| formula | symmetry | system | observed | theory | remark | result |
|---|---|---|---|---|---|---|
| YMg(110) [Pm-3m]/LiNbO3(11-20) [R3c] interface | - | - | - | r2SCAN+rVV10 | - | closest atomic contact across the interface 2.02 Å; interfacial dipole -0.77 eV |
| Na2BaAl4Si4O16 | Iba2 | (100) surface, ending in O (out of AlO3) over Si, AlO2 (out of AlO3) and 2 O, from the bulk band edges | - | HSE06 | - | CBM depth below vacuum 2.60 eV |
| YAgSn | P63mc | - | - | HSE06 + spin-orbit coupling | - | Seebeck coefficient S_a of the undoped material at 300 K -13 uV/K; Seebeck coefficient S_a of the undoped material at 600 K -22 uV/K; Seebeck coefficient S_a of the undoped material at 900 K -28 uV/K; S_c (undoped, 300 K) -14 uV/K; S_c (undoped, 600 K) -24 uV/K; S_c (undoped, 900 K) -28 uV/K |
| Ni3Pt4Cu | P4/mmm | +2% [001] uniaxial strain | - | HSE06 | - | net magnetic moment μ 0.58 μB per atom |
| Ti12GaSn3 | Pmmm | - | - | r2SCAN | - | mean net atomic charge of Ti from Bader analysis 0.60 e; mean net atomic charge of Ga from Bader analysis -1.75 e; mean net atomic charge of Sn from Bader analysis -1.81 e |
| AgPbMn2Cl8 | P-1 | - | - | r2SCAN+U+rVV10 | - | formation enthalpy -1.24 eV atom⁻¹ |
| Hf2Pt2AlSb | I-42d | - | - | r2SCAN | - | wavenumber ν̃ of the most intense IR line 166 1/cm; intensity of the strongest IR band 387 km/mol; total integrated IR intensity 1004 km/mol; highest longitudinal-optic (LO) polar mode frequency 292 1/cm |
| CuHgPO4 | C2/m | - | - | r2SCAN | - | Curie–Weiss θ -92 K |
| LiMnSb | P4/nmm | neutral Li-on-Mn antisite, 24-atom cell, from the pure elements | - | r2SCAN+rVV10 | - | E_f -0.13 eV |
| HfCoZn11 | C2/m | - | - | r2SCAN | - | Hf-site V_zz -10.4 ×10²¹ V/m²; EFG asymmetry (Hf) 0.26; magnitude of e²qQ/h at the Hf site 844 MHz; highest-frequency Hf NQR line 180 MHz; Co-site V_zz 3.52 ×10²¹ V/m²; EFG asymmetry (Co) 0.35 |
| Al2Mo3O12 | R-3 | (01-12)-oriented surface | - | r2SCAN | - | γ_surf 0.35 J/m² |
| amorphous Ta0.2857O0.7143 | - | point defect Si_{O} | - | HSE06 | this method missed its lab check; a learned potential made the glass; only 2 of 6 sites gave a value | σ of the vertical level E − E_V over sites, q = +1 → 0 0.18 eV |
| Ti3W3B4 | Amm2 | - | - | r2SCAN | - | average volume of titanium atoms by Bader partitioning 9.1 Å^3; average volume of tungsten atoms by Bader partitioning 15.1 Å^3; average volume of boron atoms by Bader partitioning 10.1 Å^3 |
| MnNiS2 | R-3m | - | - | PBEsol | - | crystal density 5.123 g/cm^3; mean NN distance 2.136 Å; unit-cell edge length a 3.091 Å; lattice parameter c 20.89 Å; average of the 2 shortest interatomic distances from the Ni site 2.095 Å |
| CaFe2O4-type SrIn2O4 | - | electron self-trapping | - | r2SCAN | no self-trapped carrier was found | stabilisation energy of the self-trapped state 0.00 eV |
| Ba3AlN3 | P63/m | - | - | r2SCAN | without LO-TO splitting | highest optical phonon frequency at Γ 700 1/cm |
| SnV2I6 | P-31m | (0001)-oriented surface | - | r2SCAN+rVV10 | - | γ_surf 0.10 J/m² |
| Sc4IrZn2Al | R-3m | - | - | r2SCAN | - | absorption cross section per particle volume (C_abs/V) for a small sphere immersed in water, 400 to 700 nm 16 μm²/μm³; absorption cross section per particle volume (C_abs/V) for a small sphere immersed in water, 700 to 1350 nm 5.8 μm²/μm³ |
| K3YLu2Te6 | C2/m | - | - | r2SCAN | - | ε_s 11.7 |
| Er4Rh7Sb6 | Im-3m | - | - | r2SCAN | - | perceptual lightness L* 77; a* -1; CIELAB b* (+ yellow, − blue) 8; C* (CIELAB color) 8 |
| Be3Al2Si6O18 | P6/mcc | - | band gap = 8.9 eV (single crystal, 300 K, estimate from VUV reflection and luminescence excitation spectra) | HSE06 | - | computed band gap 7.24 eV |
| GeSiO4 | P2/c | temperature: 300, bands: hse06, carriers: electrons, doping: 19 | - | r2SCAN's bands fitted to HSE06's (with spin-orbit coupling) | - | E_g used (HSE06+SOC) 5.47 eV |
| LaHo2TaO7 | Cmcm | - | - | r2SCAN | - | Ta 5d electron count per atom (filled states) 2.3; barycentre of the filled part of the Ta 5d band referenced to the valence band edge E_v -3.75 eV; O 2p electron count per atom (filled states) 4.9; barycentre of the filled part of the O 2p band referenced to the valence band edge E_v -1.94 eV |
| Ba2TiS4 | Pnma | Ho on Ba's site, site 4c at 0.02 0.25 0.17 | - | r2SCAN+rVV10 with HSE06 band edges | further charges may be stable | 300 K emission peak width (FWHM) for capture of a VBM hole by the 0 charge state 0.40 eV |
| K2CdZrSe4 | P2/m | - | - | r2SCAN+rVV10 | - | electron density-of-states effective mass 1.3 m0; effective conduction band density of states (300 K) 3.7e+19 per cm³; energy difference between the first and second conduction bands 0.74 eV; effective mass (holes) 0.57 m0; density-of-states mass m_d* for holes 0.94 m0; hole effective density of states (Nv) at 300 K 2.3e+19 per cm³ |
| Pt2SeS | Fmmm | -0.75% uniaxial strain along [100] | - | PET-OMAD-S (machine-learned potential) | - | mean atomic volume 19.7 Å^3/atom |
| monoclinic GaTe | - | - | electronic permittivity = 6.2 | r2SCAN+rVV10 shifted to the HSE06 gap | - | RI (long-wavelength limit) 2.99; clamped-ion dielectric permittivity ε(∞) 8.94; index of refraction at 589 nm 3.48; long-wavelength refractive-index anisotropy 0.073; Δn at 589 nm 0.148; direct-transition absorption onset at α = 1 × 10⁴ cm⁻¹ 1.98 eV |
| SrZnF4 | I41/a | - | - | r2SCAN | - | formation enthalpy -3.40 eV atom⁻¹ |
| La3Y3InGa2Ge3 | C2 | - | - | PBEsol | without LO-TO splitting | highest optical phonon frequency at Γ 194 1/cm |
| Ag3(PF6)Br2 | C2/m | - | - | r2SCAN | - | shear modulus 6.8 GPa; elastic modulus 18.6 GPa; Poisson's ratio σ 0.36; crystal density 4.98 g/cm^3; bulk modulus under hydrostatic loading 20.3 GPa; A^U 1.7 |
| NiRh2Al3 | P4/mmm | - | - | r2SCAN | - | Ni 3d electron count per atom (filled states) 8.9; Ni 3d-band center vs. E_F (occupied states) -2.47 eV; Rh 4d electron count per atom (filled states) 8.5; Rh 4d-band center vs. E_F (occupied states) -3.51 eV; Al 3p electron count per atom (filled states) 2.2; Al 3p-band center vs. E_F (occupied states) -4.71 eV |
| Y5Sn13 | Immm | - | - | r2SCAN | - | distance between nearest tin atoms 2.89 Å; nearest-neighbour Y–Sn distance 3.11 Å |